First-principles data

| crystal | space group | case | measured | method | remark | result |
|---|---|---|---|---|---|---|
| CoCuAs | P4/nmm | - | - | r2SCAN | - | EFG V_zz (Co) -0.23 ×10²¹ V/m²; asymmetry parameter of the electric field gradient at Co 0.00; absolute value of eQV_zz/h at the cobalt nucleus 2.37 MHz; position of the highest-frequency peak in the cobalt NQR spectrum 0.509 MHz; EFG V_zz (Cu) -2.94 ×10²¹ V/m²; asymmetry parameter of the electric field gradient at Cu 0.00 |
| NaLuS2 | R-3m | S vacancy, in the growth that favours it most | - | r²SCAN with HSE06 band edges | further charges may be stable | defect formation energy at mid-gap -0.27 eV |
| NiSi2/Si(111), with segregated Zr | - | - | - | r2SCAN | - | interface energy per unit area 0.37 J m⁻² |
| MnCdAl2 | I4/mmm | - | - | r2SCAN | - | ΔE_f -0.04 eV/atom |
| Th4Pt3Au | Imm2 | - | - | r2SCAN | - | reflectivity (450 nm) 40 %; reflectivity (550 nm) 55 %; reflectivity (633 nm) 58 %; reflectivity (650 nm) 58 % |
| ordered Hf0.5Zr0.5O2 | I4_1/a | - | - | HSE06+BSE | - | binding energy of the lowest Q = 0 exciton 0.369 eV; E_opt (first bright exciton) 5.689 eV; real part of the complex refractive index at 589 nm with excitonic effects 2.245 |
| Ti2Cu3 | I4/mmm | - | volume = 13.77 Å³/atom (diffraction) | HSE06 | doubtful | atomic volume 13.9 Å³/atom |
| CuPO3 | R-3 | - | - | r2SCAN | - | P–O nearest-neighbor distance 1.49 angstrom; Cu–O nearest-neighbor distance 1.85 angstrom |
| BaTe | P6_3/mmc | F-on-Te substitution | - | HSE06 | - | charge-state transition level (+/0) referenced to the VBM 1.95 eV; charge-state transition level (+/0) under the CBM 0.06 eV |
| Mg2VO3 | P-3m1 | temperature: 300 | - | Boltzmann equation in r²SCAN+U | - | average frequency-normalised phonon broadening at 300 K from r2SCAN+U Boltzmann transport calculations 0.61 %; relative contribution of phonon coherences to the lattice thermal conductivity at 300 K (BTE, r2SCAN+U) 0.81 % |
| Nb4ZnSiC2 | P-6m2 | fixed Nb4ZnAlC2 cell | - | PBEsol | - | density of states within about 0.2 eV of the Fermi energy 0.520 states/eV per atom |
| Ag3F8 | P21/c | - | - | r2SCAN | - | shear modulus G 12.2 GPa; elastic modulus (E) 32.1 GPa; Poisson's ratio σ 0.31; mass per unit volume 5.28 g/cc; bulk modulus under hydrostatic loading 26.7 GPa; universal elastic anisotropy index 2.7 |
| YAl | Cmcm | - | - | PBEsol | - | atomic volume 23.8 Å³/atom |
| Sr2Ni5B4 | C2/m | - | - | r2SCAN | - | partial DOS of Sr 4d states at E_F per eV and Sr atom 0.18; partial DOS of Ni 3d states at E_F per eV and Ni atom 0.51; partial DOS of B 2p states at E_F per eV and B atom 0.26 |
| Sm3MnAlS7 | P6_3 | - | - | r2SCAN | - | average volume of samarium atoms by Bader partitioning 17.7 Å3; average volume of manganese atoms by Bader partitioning 10.8 Å3; average volume of aluminum atoms by Bader partitioning 4.9 Å3; average volume of sulfur atoms by Bader partitioning 27.2 Å3 |
| Ca2Pt7GaAs3 | I-4m2 | - | - | r2SCAN | - | lightness (L*) 79; color coordinate a* -1; b* value 6; C* (CIELAB color) 6 |
| ZnGa2Te2S2 | P1 | - | - | r²SCAN+rVV10 and r²SCAN | signs depend on the cell's orientation | piezoelectric strain constant d31 0.0 pC/N; piezoelectric strain constant d32 -0.2 pC/N; piezoelectric strain constant d33 0.2 pC/N; piezoelectric strain constant d34 1.0 pC/N; piezoelectric strain constant d35 1.9 pC/N; piezoelectric strain constant d36 -2.8 pC/N |
| Mg4Ag3In2 | C2/m | - | - | r2SCAN | - | lightness (L*) 91; color coordinate a* 0.00; b* value 1; C* (CIELAB color) 1 |
| K2Ni3S4 | Fddd | - | - | r2SCAN | - | elastic constant C11 75.2 GPa; elastic constant C12 46.7 GPa; elastic constant C13 13.6 GPa; elastic constant C22 73.2 GPa; elastic constant C23 11.9 GPa; elastic constant C33 31.5 GPa |
| AuGeSiP3 | Cm | T = 600 K | - | r2SCAN | metallic, and in good metals electrons carry most of the heat; the lattice part leaves out scattering by electrons, so may be too high | κ_L 3.3 W m-1 K-1; lattice contribution to thermal conductivity in the isotopically pure limit 3.3 W m-1 K-1; lattice thermal conductivity κ_L for 100 nm grains 2.0 W m-1 K-1; phononic thermal diffusivity 1.6 mm²/s; constant-volume heat capacity 2.01 MJ/(m³ K); specific-heat-weighted anharmonic phonon linewidth in percent of frequency 3.1 |
| C34H18O2 | C2 | - | - | r²SCAN+rVV10 | - | hole effective mass along b 1.6 m_0; hole effective mass m_h* at 15° from the (001) normal 26 m_0 |
| post-perovskite CaPtO3(010) grown on rhombohedral MoS2(0001) | - | - | - | r²SCAN+rVV10 with HSE06 band edges | - | E_v(CaPtO3) - E_v(MoS2) 0.08 eV; E_c(CaPtO3) - E_c(MoS2) 1.78 eV |
| In substituting for Si at the NiSi2(001)/Si(001) interface | - | sheet concentration of 1.69×10¹⁴ atoms/cm² | - | r2SCAN | an idealized interface; this method failed its lab check | n-type SBH 0.17 eV; Schottky barrier height for holes 0.61 eV |
| InWO2 | C2/m | - | - | r²SCAN+U | - | atomic volume 14.8 Å³/atom |